Calculated properties

As<sub>3</sub>CSe<sub>3</sub>Y<sub>8</sub> (R-3m) was studied in r2SCAN+rVV10, where its ρ × λ (worst axis) equals 26.3 ×10⁻¹⁶ Ω m².
vanadium dioxide fluoride (VO<sub>2</sub>F) (Pcca) was studied in r2SCAN+rVV10, where its net magnetic moment μ equals 0.00 μ_B/atom.
Within r2SCAN+U, Mn<sub>6</sub>O<sub>24</sub>P<sub>7</sub> (P2<sub>1</sub>/m) is found to have a net magnetic moment μ of 0.78 μ_B/atom.
Within r2SCAN+U, Cr2TiO5 (Cmcm) (at 300 K) is found to have a force from third-order IFCs as % of that from second-order IFCs at classical thermal displacements of 13, a four-phonon percentage of the total scattering rate of heat-carrying phonons of 3 and a coherences' conductivity κ<sub>C</sub> as a percentage of total lattice thermal conductivity of 2.
Within r2SCAN+rVV10, AlGeO<sub>6</sub>Ta (P4<sub>2</sub>nm) is found to have a calculated density of 7.02 g cm⁻³, a signed distance to the hull of all other phases (positive above) of 39 meV atom⁻¹ and a cohesive energy per atom of 6.47 eV per atom.
A substitutional Cl impurity at the Se site in MgPb<sub>2</sub>S<sub>2</sub>Se (P3m1) (1 out of 4) was studied in r2SCAN meta-GGA (remark: doubtful), where its net spin magnetisation per cell equals 0.220 Bohr magnetons and its largest local spin magnetic moment μ<sub>spin</sub> equals 0.011 Bohr magnetons.
Within r2SCAN+rVV10 with HSE06 band edges, the InSe(0001) (R3m)/Ge(111) (Fd-3m) interface is found to have a valence band offset (InSe relative to Ge) of -0.85 eV and a conduction band offset (InSe relative to Ge) of -0.40 eV.
GeRhS (P2<sub>1</sub>) was studied in r2SCAN shifted to the HSE06 gap, where its calculated E<sub>onset</sub> − E<sub>g</sub> equals 0.23 eV, its direct absorption onset at α = 10 μm⁻¹ equals 1.40 eV, its α<sub>dir</sub>(589 nm) equals 29 per μm and its photovoltaic efficiency limit of a 0.5 μm film from direct optical transitions equals 24.7 %.
B<sub>4</sub>Rh<sub>8</sub>Zn<sub>5</sub> (Cmmm) was studied in r2SCAN meta-GGA, where its formation energy from the elements equals -0.47 eV per atom.
Within r2SCAN meta-GGA, RhAu7 (Fm-3m) is found to have a density of states at the Fermi energy including spin-orbit interaction of 0.62 per eV per atom.
AsBaBiPt (Cmcm) was studied in r2SCAN+rVV10, where its magnitude of the Bi quadrupole coupling constant equals 405 MHz, its max. NQR freq. (Bi) equals 67.3 MHz, its electric field gradient (EFG) V<sub>zz</sub> at arsenic nuclei equals 24.6 ×10²¹ V/m², its EFG asymmetry parameter η at the As site equals 0.47, its magnitude of the As quadrupole coupling constant equals 185 MHz and its max. NQR freq. (As) equals 95.7 MHz.
Pd10SeS7 (P1) (+2% uniaxial strain along [010]) was studied in optB88-vdW, where its electronic DOS in a window of about ±0.4 eV centered on the Fermi energy equals 0.451 states/eV per atom.
AsPO4 (Cmcm) was studied in r2SCAN+D3(BJ), where its average volume per atom equals 12.8 Å³/atom. Measurements on AsPO4 (Pnma) find a volume of 12.71 Å³/atom (diffraction).
Cs<sub>4</sub>InLiSn<sub>3</sub> (P1) was studied in r2SCAN meta-GGA, where its average volume per atom equals 51.6 Å³/atom.
H<sub>6</sub>N<sub>2</sub>NiO<sub>6</sub>V<sub>2</sub> (Pnma) was studied in r2SCAN+U, where its ΔE<sub>hull</sub> equals 22 meV atom⁻¹ and its calculated density equals 2.59 g cm⁻³.
AlNi<sub>4</sub>Si<sub>3</sub>Y<sub>2</sub> (P-4m2) (biaxially strained by +1.6% in the (001) plane) was studied in r2SCAN meta-GGA (remark: doubtful), where its electronic DOS in a window of about ±0.2 eV centered on the Fermi energy equals 0.491 states/eV per atom.